PAuClF3 (Pnma, Z = 4, diffraction) by measurement -> volume of the conventional unit cell 462.1 Å³, or 19.26 Å³ per atom